Calculated properties

Within r²SCAN, ScPd12In3 (space group P4/mmm) is found to have a 5p orbital population per In atom (occupied states) of 1.9 and a normalized first moment of the occupied In 5p projected density of states about EF of -3.62 eV.
Within GGA-PBEsol, rhombohedral BaMgS2O8 (space group R-3, No. 148) (biaxially strained by -1.2% in the (10-10) plane) is found to have a V/N of 12.4 Å3/atom.
Ta(110) on ZnO(10−10) (wurtzite structure) was studied in r2SCAN+rVV10 with HSE06 band edges, where its electron Schottky barrier equals -0.26 eV. Experimentally, Ta on ZnO has a Schottky barrier for electrons of 0.3 eV (300 K, n-type, highest reported value).
Within rev-vdW-DF2, cubic LaZn (space group Pm-3m, No. 221) is found to have a density of electronic states g(E) within roughly 0.2 eV on either side of the Fermi level of 1.034 states/eV per atom, a Fermi velocity averaged over the Fermi surface of 4.103 10⁵ m/s, a polycrystalline shear modulus in the Voigt-Reuss-Hill approximation of 25.85 GPa, a Hill Young's modulus EH of 65.96 GPa, an elastic stiffness coefficient c11 of 72.67 GPa and an elastic stiffness coefficient c12 of 37.24 GPa.
Within r²SCAN, tetragonal ScRh4ZnGa2 (space group P4/mmm, No. 123) is found to have an electric field gradient Vzz at Zn of 0.16 ×10²¹ V/m², an electric field gradient asymmetry η at the zinc nucleus of 0.00, a size of the Zn NMR quadrupolar coupling CQ of 0.480 MHz and a highest-frequency Zn NQR line of 0.144 MHz.
tetragonal CaTi2In4 (space group I4/mmm, No. 139) was studied in PET-OMat-S (machine-learned potential), where its elastic stiffness coefficient c44 equals 33.58 GPa, its ν_VRH equals 0.282, its polycrystalline P-wave velocity equals 4.026 km/s, its aggregate shear-wave velocity VS equals 2.217 km/s and its θD from elastic constants equals 260.5 K.
Within HSE06+D3, orthorhombic Ag2SnTeS2 (space group Cmc21, No. 36) is found to have a magnetic moment per atom of 0.00 μ_B/atom.
rhombohedral Ca7SeBr12 (space group R-3, No. 148) was studied in r2SCAN + spin-orbit coupling, where its energy separation of the spin-split valence bands equals 0.00 meV, its coefficient α of the SOC-induced valence-band spin splitting equals 0.00 eV Å, its spin splitting of the conduction band equals 0.00 meV and its spin-splitting parameter α of the conduction band equals 0.00 eV Å.
CsNaPaS3 (space group P21/m) was studied in r2SCAN+rVV10 shifted to the HSE06 gap, where its calculated absorption onset energy minus bandgap equals 0.08 eV, its photon energy at which the direct absorption coefficient reaches 10 μm⁻¹ equals 2.26 eV, its direct absorption coefficient at 589 nm equals 0.00 per μm and its η_max of an ideal 0.5 μm thick solar cell (direct transitions only) equals 15.7 %.
Li2PuI6 (space group P-31m) was studied in r2SCAN+rVV10, where its maximum spin moment within an atomic sphere equals 4.33 μ_B.
Within GGA-PBEsol, C54 TiSi2 is found to have a magnetic moment per atom of 0.00 μ_B/atom.
amorphous Ge16Te63Se21 was studied in r2SCAN+rVV10 (remark: a learned potential made the glass), where its average Born effective charge of Ge equals 2.34 e, its average Born effective charge of Se equals -1.50 e and its average Born effective charge of Te equals -0.09 e.
orthorhombic K2NaInP2 (space group Ibam, No. 72) was studied in r2SCAN+rVV10, where its formation energy equals -0.58 eV atom⁻¹.
Within r2SCAN+rVV10, rhombohedral SnCl3 (space group R-3c, No. 167) is found to have a magnetic moment per atom of 0.00 μ_B/atom.
Within r²SCAN, interstitial He in Ta2S (space group P2/c) is found to have a change in total magnetic moment of the cell on adding one He atom of 0.00 μ_B.
Within HSE, LiInWF6 (space group C2/c) is found to have a calculated minimum direct band gap of 2.10 eV.
Within HSE, triclinic Sr4BiV6WO22 (space group P1, No. 1) is found to have a calculated VBM–CBM gap of 0.45 eV.
orthorhombic AgSbS (space group Pnma, No. 62) was studied in r2SCAN+rVV10, where its V/N equals 26.6 Å3/atom.
Al_{Mg} in monoclinic ordered Mg0.125Zn0.875O (space group Cm, No. 8) (growth conditions giving the lowest defect formation energy) was studied in r2SCAN with HSE06 band edges (remark: further charges may be stable), where its E_form at the VBM (q = +1) equals -2.52 eV and its E_form at the VBM (q = 0) equals 0.25 eV.
Within r2SCAN+rVV10, hexagonal YTe (space group P63/mmc, No. 194) is found to have a DOS(EF) (with SOC) of 0.63 per eV per atom.
LaPd2Sn2 (space group C2/m) was studied in PET-OMat-S (machine-learned potential), where its V/N equals 23.6 Å3/atom.
N_{Se} (next to 2 Cu and 2 Ge) in orthorhombic Cu2GeSe3 (1/15 substitution) was studied in PET-OMAD-S (machine-learned potential), where its substitutional energy equals 1.07 eV.
monoclinic NaTl2PuCl6 (space group P21/c, No. 14) was studied in r2SCAN+U, where its dNN(Pu–Cl) equals 2.72 Å, its dNN(Na–Cl) equals 2.77 Å and its dNN(Tl–Cl) equals 3.18 Å.
monoclinic Mg2BeS3 (space group Cc, No. 9) was studied in HSEsol+SOC, where its calculated VBM–CBM gap equals 4.19 eV.
orthorhombic TaRuSi (space group Ima2, No. 46) was studied in r²SCAN, where its ⟨q_Bader⟩(Ta) equals 1.34 e, its ⟨q_Bader⟩(Ru) equals -0.89 e and its ⟨q_Bader⟩(Si) equals -0.44 e.
RbLiCu2Cl4 (space group I222) was studied in r2SCAN+rVV10, where its electric field gradient Vzz at Rb equals 2.36 ×10²¹ V/m², its electric field gradient asymmetry η at the rubidium nucleus equals 0.49, its size of the Rb NMR quadrupolar coupling CQ equals 7.62 MHz, its highest-frequency Rb NQR line equals 3.96 MHz, its electric field gradient Vzz at Li equals 0.024 ×10²¹ V/m² and its electric field gradient asymmetry η at the lithium nucleus equals 0.52.
Within GGA-PBEsol, cubic Sc2GeO4 (space group Fd-3m, No. 227) (remark: doubtful: the cell is unstable against strain in DFT) is found to have a polycrystalline shear modulus in the Voigt-Reuss-Hill approximation of 15.15 GPa, a Hill Young's modulus EH of 43.88 GPa, an elastic stiffness coefficient c11 of 192.5 GPa, an elastic stiffness coefficient c12 of 115.2 GPa, an elastic stiffness coefficient c44 of 7.12 GPa and a ν_VRH of 0.448.
Within r2SCAN + spin-orbit coupling, triclinic C26H34I2N6Ni (space group P-1, No. 2) is found to have a r²SCAN bandgap including SOC of 1.99 eV.
Within r²SCAN, VPdAu (space group I4mm) is found to have an imaginary part of the interband dielectric function at 3 eV of 17 and an imaginary part of the interband dielectric function at 5 eV of 6.3.
Within r2SCAN+rVV10, Na2HfI6 (space group R-3) is found to have a formation energy of -1.23 eV atom⁻¹.
Within HSE12, Mn2CoGe (space group P4/mmm) (remark: doubtful: it relaxed to a cell whose proportions differ from the given one's by over 8%) is found to have a magnetic moment per atom of 2.61 μ_B/atom. When Mn2CoGe (F-43m) is measured, the saturation moment per atom is 0.7475 μB (polycrystal, 5 K, SQUID).
the lanthanum nitride (100)/CdZnTe2(100) [zincblende (110)] interface was studied in r2SCAN+rVV10, where its work of interfacial separation equals 0.671 J/m², its smallest cross-interface atomic separation equals 2.23 Å and its interfacial dipole equals -1.78 eV.